Calculated properties

compound & symmetry & case & theory & result & observed \\
\hline
VGeP & P4/nmm & - & PET-MAD-S 1.6 (machine-learned potential) & Voigt–Reuss–Hill shear modulus 104.3 GPa; Hill-averaged Young's modulus 255.2 GPa; elastic constant C11 279.8 GPa; elastic constant C12 116.9 GPa; elastic constant C13 61.42 GPa; elastic constant C33 344.9 GPa & - \\
PtGe3S4Se2Te2 & P1 & - & PET-OMat-S+D3(BJ) (machine-learned potential) & Voigt–Reuss–Hill shear modulus 12.54 GPa; Hill-averaged Young's modulus 33.10 GPa; VRH Poisson's ratio 0.319 & - \\
HfMnIrGe & F-43m & - & DFT (LDA) & Voigt–Reuss–Hill shear modulus 79.58 GPa; Hill-averaged Young's modulus 214.8 GPa; elastic constant C11 374.3 GPa; elastic constant C12 170.1 GPa; elastic constant C44 67.29 GPa & - \\
epsilon-FeSi & P213 & - & DFT-PBEsol & Voigt–Reuss–Hill shear modulus 149.4 GPa; Hill-averaged Young's modulus 371.2 GPa; elastic constant C11 417.6 GPa; elastic constant C12 151.8 GPa; elastic constant C44 161.5 GPa; VRH Poisson's ratio 0.243 & shear modulus 116.5 GPa (ultrasonic interferometry with synchrotron X-rays), Young's modulus 310 GPa, C11 316.7 GPa (single crystal, 300 K), C12 105.8 GPa (single crystal, 6.5 K, ultrasonic pulse-echo), C44 125.2 GPa (single crystal, 300 K) \\
K2SrCdBi2 & P-4m2 & - & DFT (LDA) & Voigt–Reuss–Hill shear modulus 11.16 GPa; Hill-averaged Young's modulus 29.04 GPa; formation energy referenced to the P4/nmm phases of KSrBi and KCdBi -36.01 meV/atom; VRH Poisson's ratio 0.301; polycrystalline longitudinal sound velocity 2.664 km s⁻¹; vt (polycrystal) 1.420 km s⁻¹ & - \\
Na4Zn & I4/mmm & - & DFT-PBEsol & Voigt–Reuss–Hill shear modulus 3.63 GPa; Hill-averaged Young's modulus 9.73 GPa; elastic constant C11 12.27 GPa; elastic constant C12 9.02 GPa; elastic constant C13 9.44 GPa; elastic constant C33 12.22 GPa & - \\
TaNi2Al & Fm-3m & - & PET-OMat-S (machine-learned potential) & Voigt–Reuss–Hill shear modulus 53.37 GPa; Hill-averaged Young's modulus 146.7 GPa; elastic constant C11 235.5 GPa; elastic constant C12 174.5 GPa; elastic constant C44 77.57 GPa; VRH Poisson's ratio 0.374 & - \\
Fe2InN & P63/mmc & - & SevenNet-0 (machine-learned potential) & Voigt–Reuss–Hill shear modulus 12.79 GPa; Hill-averaged Young's modulus 35.79 GPa; elastic constant C11 100.8 GPa; elastic constant C12 80.54 GPa; elastic constant C13 31.81 GPa; elastic constant C33 73.89 GPa & - \\
SrAt2 (strontium astatide) & P-3m1 & using the CaAt2 cell parameters & rev-vdW-DF2 & Voigt–Reuss–Hill shear modulus 8.76 GPa; Hill-averaged Young's modulus 23.08 GPa; elastic constant C11 33.54 GPa; elastic constant C12 12.92 GPa; elastic constant C13 15.72 GPa & - \\
GaIn3P2Sb2 & Amm2 & - & DFT-PBEsol & Voigt–Reuss–Hill shear modulus 26.50 GPa; Hill-averaged Young's modulus 68.42 GPa; VRH Poisson's ratio 0.291; Vickers hardness predicted by an empirical model 4.002 GPa; polycrystalline longitudinal sound velocity 4.126 km s⁻¹; vt (polycrystal) 2.240 km s⁻¹ & - \\
SnPbSb2O4ICl & Cm & 2 + 2 superlattice & MACE-MPA-0 (machine-learned potential) & Voigt–Reuss–Hill shear modulus 15.76 GPa; Hill-averaged Young's modulus 40.97 GPa; VRH Poisson's ratio 0.300; polycrystalline longitudinal sound velocity 2.990 km s⁻¹; vt (polycrystal) 1.599 km s⁻¹; ΘD (elastic) 191.4 K & - \\